Computed values

According to r²SCAN+rVV10, AlRhCl6 [C2] has a hole mass (at 8° from the normal to the ab plane) of 3.1 m_e and a hole mass (across that direction) of 4.2 m_e. According to r2SCAN meta-GGA, the (001) surface of Mn2CoSn [Imm2] (ending in MnSn over Co) has a work function of 4.3 eV. At the HSE06 hybrid DFT level, rhombohedral Mg2Zn5S4Se3 [R3m] shows a theoretical smallest direct gap of 2.783 eV. In the lab, unstrained InGaO3 (P63/mmc) shows a volume of 11.42 Å³/atom (diffraction). According to PET-MAD-S 1.6 (machine-learned potential), rhombohedral InGaO3 (indium gallium oxide) [R3c] ((0001) in-plane biaxial strain of -0.75%) has a volume of 11 Å³ per atom. According to r2SCAN meta-GGA, tetragonal Sr5Ge3 (strontium germanide) [I4/mcm] has a root-mean-square Fermi velocity of 2.49 10⁵ m/s, a plasma frequency along a of 1.36 eV, a plasma frequency along b of 1.36 eV and a plasma frequency along c of 0.61 eV. At the DFT (PBEsol) level, a neutral Ta vacancy (next to 4 Ir, 4 Rh and 4 Ta) in Ta3IrRh2 [P4/mmm] (24-atom cell) shows a density of states within about 0.4 eV of the Fermi level of 0.740 states/eV per atom. At the r²SCAN+rVV10 level, tetragonal TlGaTe2 (thallium gallium telluride) [I4/mcm] shows a density of 7.18 g/cm³, an energy above competing phases of -75 meV/atom and a cohesive energy of 3.04 eV/atom. According to r2SCAN meta-GGA, orthorhombic Sr-Zn-Al compound Sr3Zn3Al [Cmcm] has a density of 4.19 g/cm³, an energy above competing phases of 3 meV/atom, a cohesive energy of 2.15 eV/atom and a states at Fermi level of 0.54 per eV per atom. At the r2SCAN meta-GGA level, Nb2Ni3Ge [P63/mmc] shows a site moments (Nb) of 0.56 μB and a site moments (Ni) of 0.59 μB. According to r²SCAN with HSE06 band edges, an Ag-site vacancy (V_{Ag}) in monoclinic Ag2SeO3 [P21/c] (4e site (0.22, 0.75, 0.1), in equilibrium with the decomposition products of the host) (remark: further charges may be stable) has a formation energy with Fermi level at valence band top (charge 0) of 1.02 eV and a formation energy with Fermi level at valence band top (charge -1) of 1.86 eV. At the optB88-vdW level, cubic Ti-Nb-Mo-Cu compound TiNbMoCu [F-43m] ((001) in-plane biaxial strain of +1%) shows a density of states within about 0.2 eV of the Fermi level of 0.988 states/eV per atom, a mean Fermi velocity of 3.359 10⁵ m/s, an energy relative to the unstrained cell of 1.498 meV/atom and a mean in-plane stress, positive in tension of 1.567 GPa. According to r2SCAN meta-GGA, hexagonal NiCN2 [P63/mmc] has a shear modulus of 48.3 GPa, a Young's modulus of 130 GPa, a Poisson ratio of 0.34, a density of 4.18 g/cm³, a hydrostatic bulk modulus of 122 GPa and a universal anisotropy index of 2.8. According to PBEsol+DMFT, the (101) surface plane of tetragonal V5Se4 (vanadium selenide) [I4/m] (6.2 Å slab) has a largest lasting moment of a d shell in the paramagnet of 0.986 μB, a largest instantaneous moment of a d shell of 2.204 μB and a mass enhancement of the quasiparticles of 1.681. According to r2SCAN meta-GGA, monoclinic MnTiVO4 (manganese titanium vanadium oxide) [Cm] ((010) in-plane biaxial strain of -0.8%) has a spin polarisation near the Fermi level of -19.59 % and a largest spin moment on one atom of 4.350 μB. According to r²SCAN+rVV10, C24H8 [Cmc21] has a mean Bader basin volume (C) of 13.6 Å³ and a mean Bader basin volume (H) of 6.4 Å³. At the r²SCAN with HSE06 band edges level, Li in an interstitial position (Li_{i}) in monazite-type BiPO4 [P21/c] (in the growth limit that most favours this defect) (remark: further charges may be stable) shows a formation energy with Fermi level at valence band top (charge +1) of -2.42 eV and a formation energy with Fermi level at valence band top (charge 0) of 2.19 eV. According to r2SCAN meta-GGA, cubic Zr3Zn3N (zirconium zinc nitride) [Fd-3m] has a rms displacement along one axis at 0 K (Zr) of 0.035 Å, a rms displacement along one axis at 0 K (Zn) of 0.043 Å and a rms displacement along one axis at 0 K (N) of 0.053 Å. At the r2SCAN meta-GGA level, orthorhombic Sr4Al3Si (strontium aluminum silicide) [Pmm2] shows a states at the Fermi level per eV per atom of its element (Sr 4d) of 0.56, a states at the Fermi level per eV per atom of its element (Al 3p) of 0.84 and a states at the Fermi level per eV per atom of its element (Si 3p) of 0.30. At the r²SCAN+rVV10 level, Fm-3m Al (110)/Fm-3m NiSi2 (110), coincidence cell 3 shows a work of separation of 1.81 J/m², a shortest distance across of 2.34 Å and a contact potential of -0.516 eV. At the r2SCAN meta-GGA level, a Cl–H defect pair (Cl_{O}–H_{i}) in cubic Cu2O (copper oxide) [Pn-3m] (remark: the host may rearrange around Cl_O(-1); the host may rearrange around H_i(-1)) shows a binding energy (positive if they attract) (Cl_O(-1) + H_i(-1) → Cl_O–H_i(-2)) of 0.63 eV. According to r²SCAN+rVV10 with HSE06 band edges, MoSSe monolayer (Se side down) contacted by graphite (remark: this method failed a lab check: a barrier's change between two contacts, against spectra) has an electron barrier of 0.89 eV and a hole barrier of 1.057 eV. According to HSE06 hybrid DFT, NaPdUS3 [Cmcm] has a theoretical band gap of 1.2 eV. According to r²SCAN+rVV10 shifted to the HSE06 gap, triclinic C13H17NO2Se [P-1] has an onset of direct absorption at 1 per μm of 3.10 eV, a theoretical onset above band gap of 0.13 eV, an onset of direct absorption at 10 per μm of 3.64 eV, a direct absorption at 589 nm of 0.00 per μm and an efficiency of an ideal solar cell 0.5 μm thick by direct absorption of 2.5 %. At the dielectric-dependent PBE0 level, amorphous Al2O3 on SiGe (remark: a learned potential made the glass; this method failed its lab check) shows a theoretical insulator gap of 7.250 eV.